Compound  Symmetry  Case  Functional  Remark  Result  experiment
tetragonal perovskite barium titanium oxide  -  neutral O vacancy defect (VO) (next to 1 Ti), calculated in a cell of 30 atoms  DFT-PBE  doubtful: the moment doesn't fit the electron count, so bands are partly filled on this k-mesh  net spin magnetisation per cell 1.55 Bohr magnetons; maximum local spin moment 0.279 Bohr magnetons  -
EuCuAs  #194  neutral As vacancy defect (VAs), 24-atom supercell, elemental reference states  DFT (LDA)  -  formation energy 3.98 eV  -
LuAgCdSe3  Imm2  -  r2SCAN+rVV10  -  theoretical density 7.65 g/cc; signed distance to the hull of all other phases (positive above) 55 meV atom⁻¹; cohesive energy 3.96 eV atom⁻¹  -
MgGa2S4  R-3m  -  DFT-HSE06  -  calculated band gap 2.29 eV  -
potassium manganese trichloride  #194  -  r2SCAN+U+rVV10  -  theoretical density 2.63 g/cc; signed distance to the hull of all other phases (positive above) 40 meV atom⁻¹  KMnCl3 (tetragonal perovskite): density = 2.67 g/cm³ (flotation in toluene)
NaIn2  Fd-3m  -  revPBE+D3(BJ)  -  mean density of states in a window of roughly ±0.2 eV centred on EF 0.467 states/eV per atom  -
Zn₂STe  #115  -  DFT-PBEsol  -  lowest optical phonon frequency at Γ (imaginary shown as negative) 66.72 cm-1; average κL at 300 K 12.24 W m⁻¹ K⁻¹; lattice thermal conductivity perpendicular to the c axis at 300 K 13.08 W m⁻¹ K⁻¹; phonon thermal conductivity along the c-axis at 300 K 10.56 W m⁻¹ K⁻¹; directionally averaged lattice thermal conductivity at 300 K without isotope scattering 12.83 W m⁻¹ K⁻¹  -
InAl₂PAs₂  #156  [11̄00] axis strained by -2.25%, remaining dimensions unchanged  HSE06@PBE  -  calculated lowest direct band-gap energy E_dir 1.688 eV  -
CaTa3C4  R-3m  -  DFT-r2SCAN  -  magnetic moment per atom 0.00 μB/atom  -
rubidium hexafluoronickelate(IV)  #225  -  LAK  -  volume 16.1 Å³ per atom  volume = 16.83 Å³/atom (diffraction)
AgCuAl₃  #156  -  DFT-PBEsol  -  electron-phonon resistivity at 300 K 12.0 μΩ cm  -
WVS₄  #12  2D sheet, 3 monolayers  PBE+D3(BJ)  -  cleavage energy Ecl 0.62 J/m2  -